DFT-r2SCAN run on HfMoB4 (space group P6/mmm) finished: formation energy = -0.67 eV/atom
DFT-r2SCAN run on ullmannite-type IrSbSe (space group P2₁3) finished: shear modulus = 90 GPa, Young's modulus = 223 GPa
r²SCAN+rVV10 run on Ba2YGaTe5 (space group Cmc21) finished: net magnetic moment = 0.00 μB/atom
DFT-r2SCAN run on CsLiMoO₄ (space group I4̄) finished: formation energy = -2.26 eV/atom
DFT-PBEsol run on δ′-NbN (remark: without LO-TO splitting) finished: highest zone-center phonon frequency = 661 cm-1
r²SCAN+U run on MnPdF4 (space group Cmmm) finished: energy above competing phases = 14 meV/atom
DFT-r2SCAN run on VTcO₄ (space group I4₁md) finished: formation energy = -2.15 eV/atom
DFT-HSE06 run on ordered ZrI₀.₅Br₁.₅ (space group P3m1) finished: calculated band gap = 0.60 eV
DFT-r2SCAN run on vacancy-ordered double perovskite Cs₂SnBr₆ finished: formation energy = -1.45 eV/atom
DFT-r2SCAN run on Y₂In (space group P6₃/mmc) finished: mean absorption of a small sphere in water from 700 to 1350 nm = 5.6 μm² per μm³, mean absorption of a small sphere in water from 400 to 700 nm = 18.4 μm² per μm³
DFT-r2SCAN run on InSeBr (space group R3m) finished: mean electron effective mass = 0.58 m_e
r²SCAN+rVV10 run on Re2SiAs2 (space group P-4c2) finished: density = 12.03 g/cm³, energy above competing phases = 179 meV/atom, cohesive energy = 5.44 eV/atom
r²SCAN+rVV10 run on K3TcO2(CN)4 (space group P-1) finished: static dielectric constant = 5.0
HSE06@PBE run on LiC (space group Immm), at 8 GPa finished: calculated smallest direct gap = 4.217 eV
MACE-MPA-0+D3(BJ) (machine-learned potential) run on WSSe (space group R3m), two-dimensional crystal, 1 layer finished: cleavage energy = 0.53 J/m2
DFT-PBEsol run on Zr₃Al₃C₅ (space group P6̄m2) (remark: metallic, and in good metals electrons carry most of the heat) finished: Debye mean of the sound speeds = 6.02 km/s, highest sound speed in any direction = 9.00 km/s, lowest sound speed in any direction = 5.28 km/s, acoustic impedance of a polycrystal = 46.3 MRayl, least lattice thermal conductivity at 300 K by Cahill's model = 1.49 W/(m K)
DFT-r2SCAN run on Y3AlO6 (space group Cmc21) finished: density = 4.96 g/cm³, energy above competing phases = 15 meV/atom, cohesive energy = 7.04 eV/atom
GFN1-xTB (tight binding) run on ordered Ge₀.₂₅Si₀.₇₅ (space group P3m1), -1.5% uniaxial strain along [0001] finished: hole mass (harmonic mean over directions) = 0.317 m_e, energy relative to the unstrained cell = 2.349 meV/atom, uniaxial stress, positive in tension = -2.232 GPa
r²SCAN+rVV10 run on Cs₂AuF (space group Cmcm) finished: bulk modulus = 17 GPa
r²SCAN+rVV10 run on MoPo₃O₉ (space group R3̄) finished: net magnetic moment = 0.00 μB/atom
r²SCAN+rVV10 run on K₂Be₃Te₄ (space group C222) finished: net magnetic moment = 0.00 μB/atom
DFT-r2SCAN run on ordered Ge₀.₅Si₀.₅O₂ (space group Cmmm) finished: calculated band gap = 4.06 eV
DFT-r2SCAN run on HfO₂ in the polar orthorhombic phase after addition of 2 Si and removal of 2 Hf and 1 O (q = +2, structure 440022) finished: energy from the start = -0.20 eV
DFT-r2SCAN run on Pt₂PdSi (space group I4/mcm) finished: density = 14.86 g/cm³, energy above competing phases = 80 meV/atom, cohesive energy = 5.55 eV/atom, states at Fermi level = 0.19 per eV per atom
DFT-PBE run on InAlO₃ (space group C2/m) finished: volume = 12.2 Å³/atom
DFT (LDA) run on ordered ZrI₁.₅Br₁.₅ (space group Pm), at 1.5 GPa finished: calculated band gap = 0.00 eV
DFT-r2SCAN run on CaEuBe₂O₄ (space group I4̄) finished: density = 5.33 g/cm³, energy above competing phases = 213 meV/atom, cohesive energy = 5.74 eV/atom
DFT-r2SCAN run on LiNi3O2F6 (space group P21/c) finished: largest spin moment on one atom = 1.870 μB
DFT-r2SCAN run on AuAlSiTe₄ (space group C2) finished: density = 5.40 g/cm³, energy above competing phases = 34 meV/atom, cohesive energy = 3.20 eV/atom
r²SCAN+rVV10 run on Ge₂SeBr₂ (space group R3̄m) finished: density = 4.88 g/cm³, energy above competing phases = 55 meV/atom, cohesive energy = 3.14 eV/atom
SCAN run on SnSi₅ (space group P3m1), neutral missing Si atom (site 5 of 5), 24-atom cell, Sn-rich (remark: doubtful: it includes the strain energy of another functional's geometry) finished: formation energy = 3.71 eV
PET-OMAD-S (machine-learned potential) run on LaPb₃ (space group Pm3̄m) finished: volume = 29.5 Å³/atom; vs lab value: volume 29.52 Å³/atom (diffraction)